{"compound": "CaBi2Se2F4", "space_group": "I4/mmm", "method": "a hybrid's calculation of manganese's light (HSE06 ΔSCF on r2SCAN+U's structure, scaled to measurement)", "Mn²⁺ emission energy [eV]": 2.38}
{"compound": "CaLu2O4", "space_group": "Fd-3m", "method": "a hybrid's calculation of manganese's light (HSE06 ΔSCF on r2SCAN+U's structure, scaled to measurement)", "Mn²⁺ emission energy [eV]": 2.53}
{"compound": "ilmenite-type magnesium metagermanate", "space_group": "R-3", "method": "a hybrid's calculation of manganese's light (HSE06 ΔSCF on r2SCAN+U's structure, scaled to measurement)", "Mn²⁺ emission energy [eV]": 1.828}
{"compound": "Mg3Si4O10F2", "space_group": "P-1", "method": "a hybrid's calculation of manganese's light (HSE06 ΔSCF on r2SCAN+U's structure, scaled to measurement)", "Mn²⁺ emission energy [eV]": 1.682}
{"compound": "Ca2ZnO3", "space_group": "Cmc21", "method": "a hybrid's calculation of manganese's light (HSE06 ΔSCF on r2SCAN+U's structure, scaled to measurement)", "Mn²⁺ emission energy [eV]": 1.71}